Calculated properties

Crystal & Symmetry & System & Theory & Average volume per atom [Å^3/atom] & observed \\
\hline
inverse perovskite Sc₃AlC & - & - & r²SCAN & 18.2 & - \\
monoclinic CaBiSe₂Br & C2/m, No. 12 & (001) biaxial strain, ε = -1.5% & r²SCAN & 30.1 & - \\
tetragonal ordered CuGa₀.₅Al₀.₅Te₂ & I-42m, No. 121 & - & GGA-PBEsol & 26.8 & - \\
rhombohedral Mg₂Ti₃GaO₈ & R-3m, No. 166 & - & r²SCAN & 10.9 & - \\
orthorhombic SnTe & Pnma, No. 62 & at p = 2 GPa & rVV10 & 31.8 & SnTe (Fm-3m) at ambient pressure: volume = 31.55 Å³/atom (diffraction) \\
Fe3PdPt12 & P4/mmm & - & r²SCAN & 14.8 & - \\
Hf3NiRu2GaAl2 & Amm2 & - & r²SCAN & 16.2 & - \\
ScCuP2 & P4/nmm & - & r²SCAN & 15.0 & - \\
tetragonal MnCoGa & I4mm, No. 107 & - & r²SCAN & 12.8 & - \\
L12 TiPd₃ & - & - & GGA-PBEsol & 14.5 & volume = 13.94 Å³/atom (diffraction) \\
Cr2V4Se9 & C2/c & - & r²SCAN & 20.1 & - \\
MgNi3Zn4 & P4/mmm & - & r²SCAN & 12.7 & - \\
LiCaBN2 & I-4m2 & - & HSE & 16.2 & - \\
orthorhombic Mn₂CoGe₂ & Pnma, No. 62 & - & r²SCAN & 14.3 & - \\
In2Ga2Se3Te & Cm & - & DFT-LDA & 27.3 & - \\
Li2Tl2STe2Se & C2 & - & optB88-vdW & 30.3 & - \\
rhombohedral HoBiCd₂O₆ & R3, No. 146 & - & r²SCAN & 13.8 & - \\
delafossite PdCoO2 & R-3m & +2.4% biaxial strain in the (0001) plane & DFT-LDA & 10.2 & - \\
rhombohedral TiSn₃C₄ & R3m, No. 160 & - & r²SCAN & 15.3 & - \\
Si5GeSn4 & I-4m2 & at 4 GPa & r²SCAN & 24.7 & - \\
orthorhombic GeMoO₅ & Pbcn, No. 60 & - & r2SCAN+rVV10 & 10.9 & - \\
cubic Mg₃Mo₂Al₁₈ & Fd-3m, No. 227 & - & r²SCAN & 16.8 & - \\
monoclinic K₅Pb₂F₁₃ & C2/m, No. 12 & - & r²SCAN & 17.5 & - \\
triclinic AgGa₅Al₂ & P1, No. 1 & - & r²SCAN & 17.7 & - \\